Simulation summary

r2SCAN+U run on CrMgO12P3Ti in R3c finished: n-type DOS effective mass = 17 m_0, effective density of states in the conduction band at 300 K = 1.7e+21 cm^-3, energy offset of the next same-spin conduction band = 0.00 eV, E_CBM(opposite spin) − E_CBM = 0.02 eV, m_h* = 6.9 m_0, hole density-of-states effective mass = 6.8 m_0
r2SCAN with HSE06 band edges run on Mo2O8RbSm in Pbcn, magnesium substitutional on samarium, at the chemical potential limit most favorable to the defect finished: defect formation energy of the +1 charge state for E_F at the valence band edge = 1.55 eV, defect formation energy of the 0 charge state for E_F at the valence band edge = 1.71 eV, defect formation energy of the -1 charge state for E_F at the valence band edge = 3.32 eV
r2SCAN+U+rVV10 shifted to the HSE06 gap run on Mn2RhI6 in C2/m finished: static index of refraction (electronic only) = 2.41, optical dielectric constant = 5.79, index of refraction at 589 nm = 2.69, Δn (long-wavelength limit) = 0.131, Δn at 589 nm = 0.228, direct absorption edge (α = 1 μm⁻¹) = 1.58 eV
DFT-HSE06 run on N2OSi2 in Cmc21, pair made of oxygen on the nitrogen site and oxygen on the nitrogen site (remark: the host may rearrange around O_N–O_N(0)) finished: metastable (0/+1) defect level above the top of the valence band = 2.68 eV, metastable (0/+1) defect level below the bottom of the conduction band = 3.92 eV
DFT-r2SCAN run on La2Ni4SbSn3 in P-4m2 finished: n(Sn 5s) per atom summed over filled states = 1.4, normalized first moment of the occupied Sn 5s projected density of states about E_F = -7.71 eV, n(Sn 5p) per atom summed over filled states = 2.9, normalized first moment of the occupied Sn 5p projected density of states about E_F = -2.84 eV, n(Sb 5s) per atom summed over filled states = 1.5, normalized first moment of the occupied Sb 5s projected density of states about E_F = -10.15 eV
r2SCAN+rVV10 run on La2NiSe in Cmcm finished: minimum Ni–Ni interatomic distance = 2.69 angstrom, minimum lanthanum–nickel bond distance d_min = 2.94 angstrom, minimum lanthanum–selenium bond distance d_min = 3.00 angstrom
r2SCAN and r2SCAN+rVV10 run on GeO2N in Pm finished: largest linear electro-optic coefficient = 1.16 pm/V, largest product of the cubed refractive index and the Pockels coefficient = 5.02 pm/V, maximum electro-optic figure of merit n³r/ε (ε along the field) = 1.18 pm/V
GW (G0W0@PBE) run on C14H8Se2 in P21/c, at 6 GPa finished: calculated minimum direct band gap = 3.492 eV
DFT-r2SCAN run on CuGaO2 in I-42d finished: ρ × λ (worst axis) = 208 ×10⁻¹⁶ Ω m²
DFT-r2SCAN run on AgAuBa4O6 in Cmcm finished: volume = 18.3 Å³/atom; vs experiment: volume 18.22 Å³/atom (diffraction)
DFT-HSE06 run on AlN7O2RaSi5 in P1 finished: calculated VBM–CBM gap = 5.13 eV
r2SCAN+U run on Cs3Nb2O8Pu in P-3m1 finished: average Bader volume of Cs = 35.3 Å³, average Bader volume of Pu = 18.7 Å³, average Bader volume of Nb = 11.5 Å³, average Bader volume of O = 18.7 Å³
r2SCAN with HSE06 band edges run on As2Cd3O8 in P21/c, silicon substitutional on arsenic, 4e site (0.08, 0.64, 0.89) (remark: further charges may be stable) finished: ZPL energy for electron capture by the 0 charge state = 1.86 eV, lattice relaxation energy for electron capture by the 0 charge state = 1.42 eV, mean phonon energy of the q → q − 1 electron-capture transition with q = 0 = 52 meV, Huang–Rhys factor (lower bound) for electron capture in the 0 charge state = 27.2, classical activation energy for non-radiative electron capture by a centre of charge 0 = 0.03 eV
DFT-PBEsol run on Li2TlGaTe4 in I-4, +2% uniaxial strain along [001] (remark: doubtful) finished: static dielectric constant ε_0 = 13.0
optB88-vdW run on Cl6NO2P in C2/m (remark: doubtful) finished: hole conductivity effective mass (directional harmonic mean) = 2.228 m_0
DFT-r2SCAN run on ordered ZnSe0.75S0.25 in P-43m finished: electron Fröhlich parameter α_e = 0.418, E_b (electron polaron) = 14 meV, e⁻ polaron eff. mass = 0.15 m_0, Frohlich coupling strength for holes = 0.902, E_b (hole polaron) = 31 meV, hole-polaron mass m_pol = 0.86 m_0
DFT-r2SCAN run on LaO6Ra2Ta in C2/m finished: calculated E_g^dir = 4.08 eV, calculated band gap with SOC = 4.02 eV
DFT-r2SCAN run on Ag2BeGeS4 in I-4 finished: optical dielectric constant = 6.46, ionic dielectric constant = 2.62, index of refraction (n) = 2.54, double refraction = 0.074, reflectivity below the band gap = 0.189, electronic part of the polarisability (α_el) = 24.3 Å³ per formula unit
r2SCAN+rVV10 run on LaOSe2Sn in P4/nmm finished: real permittivity ε′ at 633 nm = 4.6, imaginary dielectric function ε_2(633 nm) = 3.4
r2SCAN+rVV10 run on amorphous Hf39Al36Ti25 oxide (remark: a learned potential made the glass) finished: ρ = 6.28 g cm⁻³
DFT-r2SCAN run on Ni9Sb2Si in P4/mmm (remark: metallic, and in good metals electrons carry most of the heat) finished: bulk/shear modulus ratio = 2.45, longitudinal wave speed c_L = 5.76 km s⁻¹, shear wave velocity = 2.96 km s⁻¹, v_m = 3.32 km s⁻¹, Debye characteristic temperature = 433 K, κ_ph,min = 1.3 W m⁻¹ K⁻¹
DFT-r2SCAN run on Au6MgNi in P4/mmm finished: average Bader volume of Mg = 5.5 Å³, average Bader volume of Ni = 11.8 Å³, average Bader volume of Au = 19.1 Å³
r2SCAN with HSE06 band edges run on ordered BeSn0.5Ge0.5P2 in I-4, lithium substitutional on beryllium, Wyckoff position 2c at (0, 0.5, 0.25), growth conditions giving the defect its lowest formation energy finished: defect formation energy of the 0 charge state for E_F at the valence band edge = 1.54 eV, defect formation energy of the -1 charge state for E_F at the valence band edge = 1.59 eV
DD-RSH-CAM run on Al6AsP5 in C222, at 1 GPa finished: calculated VBM–CBM gap = 2.22 eV
r2SCAN + SOC run on AlO4V in C2/m, hole-type charge carriers finished: Seebeck coefficient S at T = 300 K and doping concentration 1e+18 cm⁻³ = 772 uV/K, Seebeck coefficient S at T = 300 K and doping concentration 1e+19 cm⁻³ = 574 uV/K, Seebeck coefficient S at T = 300 K and doping concentration 1e+20 cm⁻³ = 376 uV/K, Seebeck coefficient S at T = 300 K and doping concentration 1e+21 cm⁻³ = 183 uV/K
r2SCAN + SOC run on chalcopyrite BeN2Si, electron carriers finished: largest ratio of power factor to scattering time at 300 K with a thermopower of at least 100 μV/K in magnitude = 6.9 ×10¹⁰ W/(m K² s)
SevenNet-l3i5+D3(BJ) (machine-learned potential) run on LiAuC2 in P-6m2 finished: volume = 15.7 Å³/atom
r2SCAN+U run on CsPu3F10 in C2/m finished: n(F 2p) per atom summed over filled states = 5.5, mean energy of the filled fluorine 2p states measured from the valence band edge = -5.43 eV
DFT-r2SCAN run on ordered Cd0.5Zn0.5O in P-4m2 (remark: signs depend on the cell's orientation) finished: piezoelectric strain coefficient d15 = -29.2 pC/N, piezoelectric strain coefficient d31 = -8.0 pC/N
r2SCAN+rVV10 run on Fr2Pd3S4 in Fmmm finished: m_e* = 1.10 m_0
vdW-DF2 run on HgNi in Pm-3m, -0.75% biaxial strain in the (001) plane finished: min. optical phonon freq. at Γ (imag. as negative) = 124.6 cm^-1
r2SCAN+U run on Hg2Mn3O8 in C2/m, 600 K finished: median mean free path of heat carriers = 8.4 nm, median v_g of heat-carrying phonons = 2.5 km s⁻¹, median relaxation time of heat-carrying phonons = 4.3 ps